{"compound": "Ruddlesden–Popper Sr₄Ti₃O₁₀", "method": "r²SCAN, harmonic, at constant volume", "harmonic heat capacity C_V at 298 K (r2SCAN) [J/(mol K)]": 343}
{"compound": "amorphous C:H (80 at.% C and 20 at.% H, 2.310 g/cc)", "method": "r²SCAN+rVV10", "remark": "a learned potential made the glass", "S_vib(300 K) [k_B per atom]": 0.557, "zero-point energy (ZPE) [meV atom⁻¹]": 198}
{"compound": "MoPt₂", "space_group": "Immm", "system": "(010) in-plane biaxial strain of -2%", "method": "PBEsol+DMFT", "Sommerfeld parameter γ [mJ/(mol K²)]": 4.512}
{"compound": "MgZn₃Se₄", "space_group": "I4̄2m", "method": "r²SCAN, quasi-harmonic to first order, at constant pressure, with the electrons' part, if any", "r2SCAN isobaric heat capacity at 300 K [J/(mol K)]": 188.8}
{"compound": "BaCa₂MgRh", "space_group": "P4/mmm", "method": "DFT-r2SCAN", "E above hull [meV atom⁻¹]": 59, "cohesive energy per atom [eV per atom]": 2.89, "Fermi-level density of states [per eV per atom]": 0.74, "bare electronic specific heat coefficient γ [mJ/(mol K²)]": 8.70, "ρ [g cm⁻³]": 3.48}
{"compound": "Ba₃Nb₄O₁₂", "space_group": "Im3̄m", "method": "DFT-r2SCAN", "E above hull [meV atom⁻¹]": 11, "cohesive energy per atom [eV per atom]": 6.58, "Fermi-level density of states [per eV per atom]": 0.20, "bare electronic specific heat coefficient γ [mJ/(mol K²)]": 8.7, "ρ [g cm⁻³]": 6.09}
{"compound": "Y2Pt6B", "space_group": "Fm-3m", "method": "DFT-r2SCAN", "E above hull [meV atom⁻¹]": 13, "cohesive energy per atom [eV per atom]": 6.43, "Fermi-level density of states [per eV per atom]": 0.89, "bare electronic specific heat coefficient γ [mJ/(mol K²)]": 18.90, "ρ [g cm⁻³]": 15.34, "formation energy per atom including spin-orbit coupling [eV per atom]": -0.994}
{"compound": "TiPtSi", "space_group": "F4̄3m", "method": "DFT-r2SCAN", "α_V/3 (300 K) [×10⁻⁶ K⁻¹]": 6.276, "mean Gruneisen parameter ⟨γ⟩ (300 K)": 1.557, "molar heat capacity at constant pressure and 300 K [J/(mol K)]": 67.08, "third-law entropy at 298.15 K [J/(mol K)]": 77.79}
{"compound": "Fe₃Co₄Al", "space_group": "P4/mmm", "method": "DFT-r2SCAN", "specific heat (300 K) [J/(g K)]": 0.420, "C_el [J/(mol K)]": 0.8}
{"compound": "ScCoIn₅", "space_group": "P4/mmm", "method": "DFT-r2SCAN", "E above hull [meV atom⁻¹]": 2, "cohesive energy per atom [eV per atom]": 3.20, "Fermi-level density of states [per eV per atom]": 0.36, "bare electronic specific heat coefficient γ [mJ/(mol K²)]": 5.95, "ρ [g cm⁻³]": 7.68}
{"compound": "La₆MgAl₅", "space_group": "Cmmm", "method": "DFT-r2SCAN", "E above hull [meV atom⁻¹]": 65, "cohesive energy per atom [eV per atom]": 3.95, "Fermi-level density of states [per eV per atom]": 0.53, "bare electronic specific heat coefficient γ [mJ/(mol K²)]": 15.0, "ρ [g cm⁻³]": 4.86}
{"compound": "In₂CuGa₃O₆", "space_group": "C2/m", "system": "(001) in-plane biaxial strain of -1.5%", "method": "PBEsol+DMFT", "Sommerfeld parameter γ [mJ/(mol K²)]": 9.12}
{"compound": "Ti₃O₃N₂", "space_group": "Cmcm", "method": "a learned potential, harmonic, on a structure that the potential relaxed and DFT didn't", "upper-to-lower edge frequency ratio of the lowest phonon band gap (machine-learning potential, 1 if no gap)": 1, "ZPE (MLIP) [meV atom⁻¹]": 77.6, "vibrational entropy at 298 K from a machine-learning potential [J/(mol K)]": 121.6}
{"compound": "SrGe₇P₁₂", "space_group": "R3̄", "method": "DFT-r2SCAN", "vibrational entropy at 50 K [J/(mol K)]": 66, "vibrational entropy at 100 K [J/(mol K)]": 178, "vibrational entropy at 200 K [J/(mol K)]": 390, "vibrational entropy at 298 K [J/(mol K)]": 554, "vibrational entropy at 600 K [J/(mol K)]": 878, "vibrational entropy at 1000 K [J/(mol K)]": 1126}
{"compound": "Au₇Ga", "space_group": "Fm3̄m", "method": "DFT-r2SCAN", "E above hull [meV atom⁻¹]": 40, "cohesive energy per atom [eV per atom]": 3.37, "Fermi-level density of states [per eV per atom]": 0.31, "bare electronic specific heat coefficient γ [mJ/(mol K²)]": 5.92, "ρ [g cm⁻³]": 17.32, "formation energy per atom including spin-orbit coupling [eV per atom]": -0.017}
{"compound": "Y₄Cr₂NbSbO₁₄", "space_group": "P222₁", "method": "r²SCAN+U, quasi-harmonic to first order, at constant pressure, with the electrons' part, if any", "C_P (r²SCAN+U, T = 300 K) [J/(mol K)]": 425}
{"compound": "Sr₃Ir₄Si₄", "space_group": "I4̄3m", "method": "DFT-r2SCAN", "E above hull [meV atom⁻¹]": 13, "cohesive energy per atom [eV per atom]": 5.65, "Fermi-level density of states [per eV per atom]": 0.49, "bare electronic specific heat coefficient γ [mJ/(mol K²)]": 12.5, "ρ [g cm⁻³]": 8.79, "formation energy per atom including spin-orbit coupling [eV per atom]": -0.857}
{"compound": "Sn-substituted Au₃In (3 of 6 In sites)", "method": "DFT-r2SCAN", "reaction volume change ΔV/V_0 (elements → compound) [%]": -5.99, "enthalpy of formation [eV/atom]": -0.0866, "energy with respect to the most stable combination of other phases [eV/atom]": 0.0330}
{"compound": "LaMg₁₁Pt", "space_group": "C2/m", "method": "DFT-r2SCAN", "E above hull [meV atom⁻¹]": 25, "cohesive energy per atom [eV per atom]": 2.42, "Fermi-level density of states [per eV per atom]": 0.49, "bare electronic specific heat coefficient γ [mJ/(mol K²)]": 14.9, "ρ [g cm⁻³]": 3.41, "formation energy per atom including spin-orbit coupling [eV per atom]": -0.227}
{"compound": "Ti2ZnAl", "space_group": "P4/mmm", "method": "PBEsol+DMFT", "Sommerfeld parameter γ [mJ/(mol K²)]": 13.268}
{"compound": "TiO₂(B) (TiO2)", "space_group": "C2/m", "method": "PET-OMAD-S (machine-learned potential)", "lowest optical phonon frequency at Γ (imaginary shown as negative) [cm-1]": 115.2, "α_V/3 (300 K) [×10⁻⁶ K⁻¹]": 3.963, "mean Gruneisen parameter ⟨γ⟩ (300 K)": 0.836, "molar heat capacity at constant pressure and 300 K [J/(mol K)]": 56.31, "third-law entropy at 298.15 K [J/(mol K)]": 52.02, "observed": "TiO2 (phase not stated): heat capacity 55.48 J/(mol K) (298 K), standard entropy 50.25 J/(mol K) (298 K); TiO2 (rutile, P42/mnm): Grüneisen parameter 1.28; TiO2 (tetragonal): linear thermal expansion coefficient 8.8 10⁻⁶/K"}
{"compound": "Mo2GaC MAX phase", "space_group": "P63/mmc", "method": "PBEsol+DMFT", "Sommerfeld parameter γ [mJ/(mol K²)]": 5.816}
{"compound": "La2CoSn", "space_group": "R3m", "method": "PBEsol+DMFT", "Sommerfeld parameter γ [mJ/(mol K²)]": 15.172}
{"compound": "LaRhSn", "space_group": "P-62m", "method": "Eliashberg theory (on r²SCAN's linear response, with PBEsol's spin-orbit correction)", "γ (r2SCAN, with SOC correction if any) [mJ/(mol K²)]": 13.66, "T_c (anisotropic Eliashberg, r2SCAN, any SOC correction included) [K]": 7.2, "λ_ep": 0.94, "isotropic Eliashberg T_c [K]": 6.5, "r2SCAN Fermi-surface spread of the superconducting gap Δ_k, including any spin-orbit correction [%]": 28, "defect-free London length λ_L calculated with r2SCAN, including the spin-orbit correction if any [nm]": 105, "observed": "Sommerfeld coefficient 8.79 mJ/(mol K²) (ZrNiAl type, single crystal, fit over 2-15 K, specific heat), electron–phonon coupling constant 0.57 (single crystal, by McMillan's formula, McMillan formula with mu* = 0.15), superconducting temperature 1.8 K (ZrNiAl type, single crystal, peak position in specific heat)"}